bayerite aluminium hydroxide by HSE06 => calculated lowest direct bandgap 7.59 eV, calculated E_g (with SOC) 7.59 eV
monoclinic Cs₂Hg₃Br₈ (C2/m, no. 12) by HSE06 => calculated lowest direct bandgap 3.74 eV, calculated E_g (with SOC) 3.54 eV, calculated direct band gap with SOC 3.60 eV
SrGe(PO4)2 (C2/m) by GW (G0W0 from r2SCAN) => calculated lowest direct bandgap 8.19 eV, Z factor at the valence band edge 0.81, quasiparticle renormalization factor Z at the CBM 0.85, calculated E_g (with SOC) 7.97 eV, calculated direct band gap with SOC 8.19 eV
tetragonal Ga₃AlSb₂As₂ (P-4m2, no. 115) by HSE06 => calculated lowest direct bandgap 0.99 eV
TlLaOSe (C2/m) by r2SCAN+rVV10 => calculated lowest direct bandgap 1.58 eV, calculated E_g (with SOC) 0.97 eV
triclinic NiAlW₂O₈ (P1, no. 1) by r2SCAN+U => calculated lowest direct bandgap 1.44 eV, calculated E_g (with SOC) 1.30 eV
orthorhombic strontium indate (SrIn₂O₄) (Pnma, no. 62) by r2SCANh => calculated lowest direct bandgap 3.50 eV, calculated E_g (with SOC) 3.44 eV, volumetric mass density 6.87 g/cm^3, ΔE vs. competing phases -64 meV/atom; vs observed: band gap 3.6 eV (tunnel structure), band gap 3.67 eV (orthorhombic, powder, diffuse reflectance)
trigonal SrCrTeO₆ (P-31c, no. 163) by HSE06 => calculated lowest direct bandgap 2.94 eV, calculated E_g (with SOC) 2.90 eV
triclinic CuSnF₆ (P-1, no. 2) by HSE06 => calculated lowest direct bandgap 4.66 eV, calculated E_g (with SOC) 4.65 eV
monoclinic Zn₃SeS₂ (Cc, no. 9) by HSE06 => calculated lowest direct bandgap 2.99 eV, calculated E_g (with SOC) 2.93 eV
monoclinic CuTi₆Nb₃O₂₀ (P2/c, no. 13), no spin by HSE06 => calculated lowest direct bandgap 1.56 eV, volumetric mass density 4.92 g/cm^3
trigonal CaMg₂Bi₂ (P-3m1, no. 164) by revTPSS => calculated lowest direct bandgap 0.62 eV